Simulation summary

formula	symmetry	functional	result	measured
orthorhombic Ba2 O3 Pt1	No. 71	HSE06	calculated E_g^dir 1.92 eV	-
FrKAt2	R-3m	r2SCAN+rVV10	calculated E_g^dir 3.34 eV; calculated band gap with SOC 2.50 eV; calculated smallest direct gap including spin–orbit coupling (SOC) 2.50 eV	-
rhombohedral ordered CdSe0.2S0.8	No. 160	HSE06	calculated E_g^dir 1.69 eV	-
perovskite potassium metatantalate	-	vdW-DF3-opt2	calculated E_g^dir 2.77 eV	smallest direct gap 4.35 eV (single crystal, spectroscopic ellipsometry)
tetragonal Np1 O6 Pa1	No. 139	HSE06	calculated E_g^dir 2.69 eV; calculated band gap with SOC 2.09 eV; calculated smallest direct gap including spin–orbit coupling (SOC) 2.09 eV	-
orthorhombic Ca7 Co1 N6	No. 60	HSE06	calculated E_g^dir 2.00 eV	-
cesium sodium gadolinium chloride double perovskite	-	HSE06	calculated E_g^dir 6.32 eV	-
SrHfGeO5	C2/c	HSE06	calculated E_g^dir 5.47 eV; calculated band gap with SOC 5.46 eV; calculated smallest direct gap including spin–orbit coupling (SOC) 5.46 eV	-
trigonal Ni1 O6 Os1 Sr1	No. 149	HSE06	calculated E_g^dir 1.23 eV	-
orthorhombic Au1 Br3 K4	No. 65	HSE06	calculated E_g^dir 3.77 eV; calculated band gap with SOC 3.69 eV; calculated smallest direct gap including spin–orbit coupling (SOC) 3.69 eV	-
monoclinic N2 O1 Zr2	No. 12	HSE06	calculated E_g^dir 3.04 eV; calculated band gap with SOC 2.81 eV	-
monoclinic Be2 K2 Mg1 Se4	No. 12	HSE06	calculated E_g^dir 3.62 eV; calculated band gap with SOC 3.61 eV	-
Hf2ZrO6	P42/nmc	HSE06	calculated E_g^dir 6.05 eV; volumetric mass density 9.05 g/cm^3; energy relative to the most stable decomposition products 45 meV atom⁻¹	-
half-Heusler NbCoGe	-	r2SCAN	calculated E_g^dir 1.73 eV	-
AgAlSnS4	Imma	HSE06	calculated E_g^dir 1.48 eV	-
MnSn2F6	C2/c	HSE06	calculated E_g^dir 4.71 eV; calculated band gap with SOC 4.58 eV	-
monoclinic S1 Se1 Zr1	No. 11	HSE06	calculated E_g^dir 1.50 eV; calculated band gap with SOC 1.18 eV	S1 Se1 Zr1 (P-3m1): band gap 1.46 eV (single crystal, n-type, approximate)
LiMn(PO4)F	P-1	HSE06	calculated E_g^dir 3.14 eV	-
Li4ZrO4	Cmcm	HSE06	calculated E_g^dir 6.34 eV	-
monoclinic Ag1 As1 Ga2 O6	No. 15	HSE06	calculated E_g^dir 3.21 eV; calculated band gap with SOC 3.13 eV	-
monoclinic ordered In0.5Ga0.5F2	No. 12	HSE06	calculated E_g^dir 3.55 eV; calculated band gap with SOC 3.30 eV	-
cadmium silicon diphosphide chalcopyrite	-	HSE06	calculated E_g^dir 2.01 eV	smallest direct gap 2.71 eV (chalcopyrite, 90 K, thermoreflectance)
cubic Ag1 Cu3 S4 Ti1	No. 215	HSE06	calculated E_g^dir 2.73 eV; volumetric mass density 4.55 g/cm^3; energy relative to the most stable decomposition products -28 meV atom⁻¹	-
monoclinic Cr1 Li2 Mn2 O6	No. 4	r2SCAN+U	calculated E_g^dir 1.49 eV	-